Formula  Symmetry  Functional  Remark  Result  experiment
spinel cadmium chromium sulfide  -  r²SCAN  -  largest atomic magnetic moment 2.81 μB; volume magnetization μ<sub>0M</sub> 0.51 T  ordered moment 3 μB (normal cubic spinel, single crystal, for Cr, 2 K, SQUID magnetometry), net moment 0.857 μB/atom (at 2 K, by SQUID magnetometry, on a single crystal)
cubic perovskite rubidium manganese trichloride  -  HSE  -  largest atomic magnetic moment 4.48 μB; volume magnetization μ<sub>0M</sub> 0.00 T; energy gain of the FM state over the most stable alternative spin configuration -42 meV per magnetic atom  RbMnCl3 (phase not stated): ordered moment 4.2 μB (for Mn, 4.2 K, from (102) magnetic line, neutron diffraction)
gadolinium zirconate pyrochlore  -  r²SCAN  -  largest atomic magnetic moment 6.86 μB; volume magnetization μ<sub>0M</sub> 0.00 T; energy gain of the FM state over the most stable alternative spin configuration -2 meV per magnetic atom  -
K2NiF4-type Sr<sub>2</sub>MnO<sub>4</sub>  -  GGA-PBE  -  largest atomic magnetic moment 2.30 μB; volume magnetization μ<sub>0M</sub> 0.00 T; energy gain of the FM state over the most stable alternative spin configuration -100 meV per magnetic atom  ordered moment 2.42 μB (K2NiF4 type, for Mn, along c, neutron diffraction)
Cs<sub>2</sub>CaTiF<sub>6</sub>  Fm-3m  r²SCAN  -  largest atomic magnetic moment 1.41 μB; volume magnetization μ<sub>0M</sub> 0.13 T; energy gain of the FM state over the most stable alternative spin configuration 0.0 meV per magnetic atom  -
LuMn<sub>2</sub>C<sub>2</sub>  P-3m1  r²SCAN  -  largest atomic magnetic moment 1.84 μB; volume magnetization μ<sub>0M</sub> 0.00 T; magnitude of the spin polarization at the Fermi level 0.0 %; energy gain of the FM state over the most stable alternative spin configuration -34 meV per magnetic atom  -
KFePdF6  Pmma  r2SCAN+U  -  largest atomic magnetic moment 4.03 μB; volume magnetization μ<sub>0M</sub> 0.00 T; energy gain of the FM state over the most stable alternative spin configuration -177 meV per magnetic atom  -
Pr<sub>2</sub>YPt<sub>2</sub>  C2/m  r²SCAN  4f moments left out  largest atomic magnetic moment 0.09 μB; volume magnetization μ<sub>0M</sub> 0.04 T; magnitude of the spin polarization at the Fermi level 1 %  -
LiCaFeAs<sub>2</sub>  P4/nmm  GGA-PBEsol  the magnetic order is undecided  largest atomic magnetic moment 0.27 μB; volume magnetization μ<sub>0M</sub> 0.00 T; magnitude of the spin polarization at the Fermi level 0.0 %; energy gain of the FM state over the most stable alternative spin configuration 0.0 meV per magnetic atom  -
double perovskite Ca<sub>2</sub>FeOsO<sub>6</sub>  -  GGA-PBE  -  largest atomic magnetic moment 3.54 μB; volume magnetization μ<sub>0M</sub> 0.20 T; energy gain of the FM state over the most stable alternative spin configuration 13 meV per magnetic atom  -
CsScF3  R-3m, No. 166  r2SCAN+rVV10  -  largest atomic magnetic moment 0.56 μB; volume magnetization μ<sub>0M</sub> 0.00 T  -
NaNiFeO4  Pm  r²SCAN  the magnetic order is undecided  largest atomic magnetic moment 3.81 μB; volume magnetization μ<sub>0M</sub> 0.45 T; magnitude of the spin polarization at the Fermi level 100 %; energy gain of the FM state over the most stable alternative spin configuration -1 meV per magnetic atom  -
CoFeO<sub>3</sub>(OH)  C2/m  r2SCAN+rVV10  -  largest atomic magnetic moment 3.09 μB; volume magnetization μ<sub>0M</sub> 0.83 T; magnitude of the spin polarization at the Fermi level 11 %; energy gain of the FM state over the most stable alternative spin configuration 16.2 meV per magnetic atom  -
EuRu2Si2  I4/mmm  r²SCAN  -  largest atomic magnetic moment 6.72 μB; volume magnetization μ<sub>0M</sub> 0.94 T; magnitude of the spin polarization at the Fermi level 51 %; energy gain of the FM state over the most stable alternative spin configuration 29 meV per magnetic atom  -
GdCr(NH2)6  R-3  r2SCAN+rVV10  -  largest atomic magnetic moment 6.91 μB; volume magnetization μ<sub>0M</sub> 0.74 T; energy gain of the FM state over the most stable alternative spin configuration 1 meV per magnetic atom  -
La<sub>2</sub>MnRuGe<sub>2</sub>  P4/nmm  r²SCAN  -  largest atomic magnetic moment 3.87 μB; volume magnetization μ<sub>0M</sub> 0.00 T; magnitude of the spin polarization at the Fermi level 0.0 %; energy gain of the FM state over the most stable alternative spin configuration -126 meV per magnetic atom  -
V2CrB6  P6/mmm  r²SCAN  the magnetic order is undecided  largest atomic magnetic moment 1.80 μB; volume magnetization μ<sub>0M</sub> 0.25 T; magnitude of the spin polarization at the Fermi level 11 %; energy gain of the FM state over the most stable alternative spin configuration 3 meV per magnetic atom  -
Cs<sub>2</sub>CuF<sub>6</sub>  I4/mmm  r2SCAN+rVV10  -  largest atomic magnetic moment 0.52 μB; volume magnetization μ<sub>0M</sub> 0.07 T; energy gain of the FM state over the most stable alternative spin configuration 0.0 meV per magnetic atom  -
Zr<sub>2</sub>CrCd<sub>3</sub>  Pc  GGA-PBE  -  largest atomic magnetic moment 3.66 μB; volume magnetization μ<sub>0M</sub> 0.00 T; magnitude of the spin polarization at the Fermi level 0.0 %; energy gain of the FM state over the most stable alternative spin configuration -278 meV per magnetic atom  -
Li<sub>8</sub>Fe<sub>3</sub>N<sub>6</sub>  C2/c  r²SCAN  -  largest atomic magnetic moment 2.75 μB; volume magnetization μ<sub>0M</sub> 0.00 T; magnitude of the spin polarization at the Fermi level 0.0 %; energy gain of the FM state over the most stable alternative spin configuration -388 meV per magnetic atom  -
spinel CoCr2O4  Fd-3m  r2SCAN+rVV10  -  largest atomic magnetic moment 2.41 μB; volume magnetization μ<sub>0M</sub> 0.49 T; energy gain of the FM state over the most stable alternative spin configuration -86 meV per magnetic atom  saturation moment per atom 0.0257 μB (spinel, 0 K)
Sr2FeRhO6  I4/mmm  r2SCAN+U  -  largest atomic magnetic moment 3.83 μB; volume magnetization μ<sub>0M</sub> 0.00 T; magnitude of the spin polarization at the Fermi level 0.0 %; energy gain of the FM state over the most stable alternative spin configuration -11 meV per magnetic atom  -
ThFeP  I41md  r²SCAN  the magnetic order is undecided  largest atomic magnetic moment 1.91 μB; volume magnetization μ<sub>0M</sub> 0.00 T; magnitude of the spin polarization at the Fermi level 0.0 %; energy gain of the FM state over the most stable alternative spin configuration -3.3 meV per magnetic atom  -
Sr3Bi2Fe2O9  Imm2  r2SCAN+U  -  largest atomic magnetic moment 3.74 μB; volume magnetization μ<sub>0M</sub> 0.00 T; magnitude of the spin polarization at the Fermi level 0.0 %; energy gain of the FM state over the most stable alternative spin configuration -199 meV per magnetic atom  -